DFT results

## hcp Y in P63/mmc
GGA-PBEsol results
lowest Γ-point phonon frequency excluding acoustic modes (imaginary reported as negative): 87.96 cm⁻¹
direction-averaged CLTE at room temperature: 7.192 ppm/K
overall Grueneisen parameter (T = 300 K): 0.671
heat capacity at constant pressure (300 K): 25.73 J/(mol K)
S at 298.15 K: 44.37 J/(mol K)
lab value: linear thermal expansion coefficient 10.6 10⁻⁶/K (polycrystal, 295 K, CRC Handbook value), Grüneisen parameter 1 (295 K, from tabulated expansion), heat capacity 26.5 J/(mol K) (298.15 K, evaluated compilation), standard entropy 44.4 J/(mol K) (α, 298 K)

## ZrWC2 in P-6m2
GGA-PBEsol results
lowest Γ-point phonon frequency excluding acoustic modes (imaginary reported as negative): 166.0 cm⁻¹
direction-averaged CLTE at room temperature: 4.850 ppm/K
linear thermal expansion coefficient perpendicular to the c axis at room temperature: 4.494 ppm/K
CTE ∥ c at room temperature: 5.563 ppm/K
overall Grueneisen parameter (T = 300 K): 1.675
heat capacity at constant pressure (300 K): 72.88 J/(mol K)

## cubic rubidium telluride (Rb2Te)
GGA-PBEsol results
lowest Γ-point phonon frequency excluding acoustic modes (imaginary reported as negative): 71.89 cm⁻¹
direction-averaged CLTE at room temperature: 28.01 ppm/K
overall Grueneisen parameter (T = 300 K): 1.312
heat capacity at constant pressure (300 K): 76.62 J/(mol K)
S at 298.15 K: 166.92 J/(mol K)

## defect chalcopyrite zinc gallium selenide (ZnGa2Se4)
GGA-PBEsol results
lowest Γ-point phonon frequency excluding acoustic modes (imaginary reported as negative): 77.33 cm⁻¹
direction-averaged CLTE at room temperature: 8.640 ppm/K
overall Grueneisen parameter (T = 300 K): 0.664
heat capacity at constant pressure (300 K): 165.90 J/(mol K)
S at 298.15 K: 253.82 J/(mol K)
lab value: ZnGa2Se4 (phase not stated): heat capacity 166.6 J/(mol K) (300 K, smoothed values)

## Cu3Au-type LiAu$_{3}$
GGA-PBEsol results
lowest Γ-point phonon frequency excluding acoustic modes (imaginary reported as negative): 92.97 cm⁻¹
direction-averaged CLTE at room temperature: 14.67 ppm/K
overall Grueneisen parameter (T = 300 K): 2.300
heat capacity at constant pressure (300 K): 97.60 J/(mol K)
S at 298.15 K: 155.04 J/(mol K)

## BaSe3 in P-421m
GGA-PBEsol results
lowest Γ-point phonon frequency excluding acoustic modes (imaginary reported as negative): 59.12 cm⁻¹
direction-averaged CLTE at room temperature: 21.00 ppm/K
overall Grueneisen parameter (T = 300 K): 1.508
heat capacity at constant pressure (300 K): 99.44 J/(mol K)
S at 298.15 K: 173.20 J/(mol K)

## B20 PtAl in P213
PET-OMAD-S (machine-learned potential) results
lowest Γ-point phonon frequency excluding acoustic modes (imaginary reported as negative): 89.63 cm⁻¹
direction-averaged CLTE at room temperature: 10.45 ppm/K
overall Grueneisen parameter (T = 300 K): 2.186
heat capacity at constant pressure (300 K): 46.54 J/(mol K)
S at 298.15 K: 62.94 J/(mol K)

## antifluorite Na2Se in Fm-3m
PET-OMAD-S (machine-learned potential) results
lowest Γ-point phonon frequency excluding acoustic modes (imaginary reported as negative): 154.6 cm⁻¹
direction-averaged CLTE at room temperature: 31.48 ppm/K
overall Grueneisen parameter (T = 300 K): 1.461
heat capacity at constant pressure (300 K): 75.00 J/(mol K)
S at 298.15 K: 113.52 J/(mol K)